crystal & space group & case & method & remark & result & lab value \\
\hline
MnInZrS$_{3}$ (manganese indium zirconium sulfide) & Cmcm, orthorhombic & - & r2SCAN & - & shear modulus 22.6 GPa; Young's modulus 55.5 GPa; Poisson ratio 0.23; density 4.58 g/cm³; hydrostatic bulk modulus 27.4 GPa; universal anisotropy index 2.2 & - \\
antifluorite Mg2Ge & Fm-3m & - & SevenNet-0 (machine-learned potential) & - & volume 22.0 Å³/atom & - \\
NiAs-type ScTe & P63/mmc & - & derived from the RPA on formation and cohesion (on r²SCAN's orbitals) & - & formation energy of a compound per Te atom by the RPA -2.57 eV & - \\
wurtzite-stannite CZSiS & - & iodine-for-sulfur substitution (site 2 of 3), 1 out of 16 & r²SCAN+D4 & - & net spin moment of the cell 1 μB; largest spin moment on one atom 0.250 μB & - \\
AgZnBr$_{3}$ (silver zinc bromide) & C2/m, monoclinic & - & r²SCAN+rVV10 & - & hole mass (along b) 0.64 m_e; hole mass (at 19° from the normal to the bc plane) 14 m_e; hole mass (at 19° from c) 32 m_e & - \\
KMn$_{2}$O$_{9}$HP$_{2}$ & P2$_{1}$/m, monoclinic & - & r²SCAN+U shifted to the HSE06 gap & - & refractive index at 589 nm (along b) 1.78; refractive index at 589 nm (nearly perpendicular to the bc plane) 1.84; refractive index at 589 nm (at 4° from c) 1.88 & - \\
Ni$_{2}$MnSe$_{6}$ (nickel manganese selenide) & C2/m, monoclinic & - & r²SCAN+rVV10 & - & quadrupole coupling size (Mn) 7.62 MHz; highest NQR line (Mn) 2.20 MHz & - \\
Y$_{2}$Co$_{2}$IrB$_{6}$ (yttrium cobalt iridium boride) & Cmmm, orthorhombic & - & r2SCAN & - & bulk modulus 217 GPa & - \\
CuNi$_{6}$S$_{8}$ (copper nickel sulfide) & R$\bar{3}$, rhombohedral & - & r2SCAN & - & field gradient Vzz (Cu) -6.04 ×10²¹ V/m²; field gradient's asymmetry (Cu) 0.00; quadrupole coupling size (Cu) 32.1 MHz; highest NQR line (Cu) 16.1 MHz; field gradient Vzz (Ni) -5.33 ×10²¹ V/m²; field gradient's asymmetry (Ni) 0.28 & - \\
NaFe$_{3}$O$_{5}$ (sodium iron oxide) & Pnnm, orthorhombic & - & r²SCAN+U & - & nearest neighbours (Fe–O) 1.84 Å; nearest neighbours (Na–O) 2.41 Å & - \\
Sr2YbSbBr3 & P4/mmm & - & r²SCAN+rVV10 shifted to the HSE06 gap & - & theoretical onset above band gap 0.00 eV; onset of direct absorption at 10 per μm 2.14 eV; direct absorption at 589 nm 8.9 per μm; efficiency of an ideal solar cell 0.5 μm thick by direct absorption 22.8 % & - \\
InCuSeS & I2$_{1}$2$_{1}$2$_{1}$, orthorhombic & - & r²SCAN with spin–orbit coupling & The undoped crystal's own electrons and holes change the coefficient by 10 μV/K or more up to 10¹⁸ per cm³ at 300 K, up to 10¹⁹ at 600 K and up to 10²⁰ at 900 K, and the second set's often at heavier doping and lower temperature too. Those values, of which some even have their sign reversed, hang on the gap, and on giving electrons and holes the same relaxation time. r2SCAN usually makes a gap too narrow. HSE06 gives these bands a gap of 0.97 eV & undoped Seebeck coefficient (a, 300 K) -262 μV/K; undoped Seebeck coefficient (a, 600 K) -130 μV/K; undoped Seebeck coefficient (a, 900 K) -96 μV/K; undoped Seebeck coefficient (b, 300 K) -263 μV/K; undoped Seebeck coefficient (b, 600 K) -130 μV/K; undoped Seebeck coefficient (b, 900 K) -95 μV/K & - \\
β-iron(II) sulphate & - & (100) surface, O-terminated, with S and 3 O beneath, from the bulk band edges & HSE06 & - & surface ionization energy 8.75 eV & - \\
LiAg3Np2S6 & C2/m & - & r2SCAN & - & sizes of spin moments (with spin-orbit coupling, Np) 2.64 μB & - \\
L1₂-ordered AgPt$_{3}$ & - & - & EAM (force field) & - & volume 15.1 Å³/atom & volume = 14.83 Å³/atom (diffraction) \\
Ca$_{2}$Pd$_{3}$Ga intermetallic & R$\bar{3}$m, rhombohedral & - & r2SCAN & - & formation energy -0.81 eV/atom & - \\
Cs2RbScBr6 & Pmmn & - & r²SCAN+rVV10 & - & energy above hull 34 meV/atom; cohesive energy 3.57 eV/atom; density 3.65 g/cm³ & - \\
MgBF$_{5}$ & C2/c, monoclinic & - & r2SCAN & - & formation energy -3.39 eV/atom & - \\
Hf$_{4}$C$_{2}$Se & R$\bar{3}$m, rhombohedral & - & r2SCAN & - & reflectance (450 nm) 35 %; reflectance (550 nm) 42 %; reflectance (633 nm) 49 %; reflectance (650 nm) 50 % & - \\
Rb3Sm2ErTe6 & C2/m & - & r²SCAN+rVV10 & - & volume 37.3 Å³/atom & - \\
ReNbSe$_{2}$Te$_{2}$ & P3m1, trigonal & - & rVV10 & - & formation energy -0.23 eV/atom & - \\
V$_{5}$NiPt$_{4}$ intermetallic & P4/mmm, tetragonal & - & r2SCAN & - & shear modulus 123 GPa; Young's modulus 309 GPa; Poisson ratio 0.26; density 13.2 g/cm³; hydrostatic bulk modulus 213 GPa; universal anisotropy index 0.94 & - \\
dilithium phosphate & Pmn2$_{1}$, orthorhombic & - & r2SCAN & - & field gradient Vzz (Li) 0.135 ×10²¹ V/m²; field gradient's asymmetry (Li) 0.29; quadrupole coupling size (Li) 0.131 MHz; highest NQR line (Li) 0.066 MHz; field gradient Vzz (H) 3.75 ×10²¹ V/m²; field gradient's asymmetry (H) 0.11 & - \\
VRu$_{2}$Zn intermetallic & Immm, orthorhombic & - & r²SCAN+SOC & - & density of states within about 0.4 eV of the Fermi level 0.787 states/eV per atom & - \\